[r2SCAN] fluorite CdF2 in Fm-3m: hole mass (harmonic mean over directions) = 2.745 m_e
[PBEsol] CrB-type CaSi in Cmcm (remark: without LO-TO splitting): highest zone-center phonon frequency = 383 cm⁻¹ [observed: CaSi (Cmcm): highest zone-centre phonon 355.9 cm⁻¹ (film, micro-Raman at room temperature)]
[SevenNet-0 (machine-learned potential)] TiIrAl2 in I-4m2: lowest optical phonon at the zone centre (negative if imaginary) = 112.4 cm⁻¹
[r2SCAN] rhombohedral Pb3Bi2Se6 in R-3m: electronic permittivity = 17.03
[learned potential, on a structure that it relaxed and DFT didn't] CoP in Pnma, (101) surface: adsorption energy of C by a learned potential, on a structure that it relaxed and DFT didn't = 2.68 eV, adsorption energy of CH3 by a learned potential, on a structure that it relaxed and DFT didn't = 0.32 eV, adsorption energy of C less that of CH3 by a learned potential, on a structure that it relaxed and DFT didn't = 2.36 eV
[PBE+D3(BJ)] monoclinic W2ReS6 in Cm, ultrathin sheet, thickness 1 layer: mean distance to the nearest neighbour = 2.407 Å, height between the outermost atoms = 3.227 Å, lattice constant a = 3.151 Å, lattice constant b = 16.20 Å
[r2SCAN] BaSi2 in P63/mmc: net magnetic moment = 0.00 μB per atom
[PBE] tetragonal Ni9As in P4/m: density = 8.99 g/cm³, energy above competing phases = 34 meV/atom, cohesive energy = 4.62 eV/atom, states at Fermi level = 1.66 per eV per atom
[r2SCAN] tetragonal copper manganese arsenide in P4/nmm: spin polarisation of the current, negative for the minority spin = 0.0 %, lowest plasma frequency of any direction = 0.89 eV, highest plasma frequency of any direction = 2.54 eV, resistivity times mean free path = 51.2 10⁻¹⁶ Ω m², resistivity times mean free path, along the best axis = 36.6 10⁻¹⁶ Ω m², resistivity times mean free path, along the worst axis = 256.2 10⁻¹⁶ Ω m²
[r2SCAN] orthorhombic Ti2Ta2CuGe in F222: net magnetic moment = 0.00 μB per atom
[PBE force theorem] tetragonal Mn4FeH in I4/m, transition: Néel: Curie-Weiss temperature by the force theorem = -912 K
[PBEsol] tetragonal BaMg4Cd4 in I4/mmm: density = 5.10 g/cm³, states at Fermi level = 0.46 per eV per atom
[r2SCAN] tetragonal AuInSb in P4/nmm (remark: doubtful): density of states within about 0.2 eV of the Fermi level = 0.332 states/eV per atom
[TASK] RuFeTe4 in P2/m: mean electron effective mass = 1.22 electron masses
[r²SCAN+D4] tetragonal HgPtO2 in I4_1/a, spin-paired calculation: density = 12.53 g/cm³
[r²SCAN+rVV10] rhombohedral CdTi(BO3)2 in R-3: net magnetic moment = 0.00 μB per atom